Calculated properties

We ran r2SCAN+rVV10 on Mg(BF4)3 (P6_3/m, #176) and found that its volume dependence of the magnetic moment, ∂ln m/∂ln V is 0.02 and its bulk modulus under hydrostatic loading is 20.9 GPa. We ran r2SCAN shifted to the HSE06 gap on NaAg2CuCl6 (P1) and found that its computed absorption edge offset above Eg is 0.15 eV, its direct absorption edge (α = 10 μm⁻¹) is 1.14 eV, its optical absorption coefficient for vertical transitions at a wavelength of 589 nm is 17 per μm and its ideal solar cell efficiency for a 0.5 μm thick absorber with direct absorption only is 27.1 %. When W2NiSi (P4/mmm, #123) is calculated with r2SCAN, the E_f is 0.09 eV atom⁻¹. We ran r2SCAN on Ba2Mg(PO4)2 (P2_1/c, #14) and found that its Ba 5p electron count per atom (filled states) is 5.9, its barycentre of the filled part of the Ba 5p band referenced to the valence band edge Ev is -10.37 eV, its P 3p electron count per atom (filled states) is 1.1, its barycentre of the filled part of the P 3p band referenced to the valence band edge Ev is -4.73 eV, its O 2p electron count per atom (filled states) is 5.2 and its barycentre of the filled part of the O 2p band referenced to the valence band edge Ev is -2.47 eV. We ran r2SCAN + SOC on hole carriers in KLiTe (P4/nmm, #129) and found that its maximum PF/τ at room temperature is 6.1 ×10¹⁰ W/(m K² s), its maximum PF/τ at 600 K is 13 ×10¹⁰ W/(m K² s) and its maximum PF/τ at 900 K is 25 ×10¹⁰ W/(m K² s). When CoMn8 (I4/mmm, #139) (constrained to the CoNi8 lattice) is calculated with vdW-DF2, the mean density of states in a window of roughly ±0.2 eV centred on EF is 1.731 states/eV per atom, the spin polarization around the Fermi energy is 15.47 % and the maximum local spin moment is 0.521 μ_B. When trimolybdenum phosphide (Mo3P) (I-42m, #121) is calculated with r2SCAN, the maximum phonon energy is 53 meV. When SrIrGe (P4/nmm, #129) is calculated with r2SCAN+rVV10, the unscreened Drude plasma energy is 3.56 eV, the minimum unscreened ħω_p over polarizations is 3.16 eV, the lowest plasmon excitation energy is 9.06 eV, the solar absorptivity of the opaque material is 55 %, the VLT (10 nm film) is 37 % and the spectral extent of optical hyperbolicity is 0.00 eV. When KTlBeBr4 (P2_1/m, #11) is calculated with r2SCAN+rVV10 shifted to the HSE06 gap, the direct absorption edge (α = 1 μm⁻¹) is 5.29 eV, the computed absorption edge offset above Eg is 0.13 eV, the direct absorption edge (α = 10 μm⁻¹) is 5.35 eV, the optical absorption coefficient for vertical transitions at a wavelength of 589 nm is 0.00 per μm and the ideal solar cell efficiency for a 0.5 μm thick absorber with direct absorption only is 0.0 %. When NdMn2Si2 (I4/mmm, #139) is calculated with r2SCAN, the volume per atom is 17.8 Å3/atom. In the lab, it shows a volume of 16.98 Å³/atom (diffraction). When VAl8 (I4/mmm, #139) is calculated with r2SCAN, the L* value is 88, the a* (CIELAB colour) is 0.00, the b* is -1 and the chroma C* is 1. When melt-quenched amorphous Si0.84Al0.16Ox is calculated with a learned potential, the ρ is 2.221 g/cm3, the atomic density is 66.622 atoms/nm³ and the mean cation coordination number is 4.008. We ran r2SCAN on GeSi (C2/m, #12) (temp. 600 K) and found that its phonon frequency at 50% of cumulative κ_lat (grain size 100 nm) is 86 1/cm and its phonon frequency at 90% of cumulative κ_lat (grain size 100 nm) is 158 1/cm. When Na2MnU2(C2O4)6·4H2O (P-1, #2) is calculated with r2SCAN+U, the electron density-of-states effective mass is 13 m₀, the conduction-band effective DOS at room temperature is 1.2e+21 cm^-3, the spacing of the two lowest conduction bands in the spin channel of the CBM is 0.00 eV, the energy offset to the CBM of the other spin channel is 0.82 eV, the valence-band hole effective mass is 18 m₀ and the effective hole mass for density of states calculations is 8.0 m₀. When Ge6Se5Te (C2/m, #12) (+1.5% [100] uniaxial strain) is calculated with r2SCAN, the volume per atom is 23.6 Å3/atom. When K2PtTe2 (Immm, #71) is calculated with an optimally tuned hybrid (PBE-based, with a spin-orbit correction), the computed Eg^dir − Eg (optimally tuned hybrid) is 0.71 eV.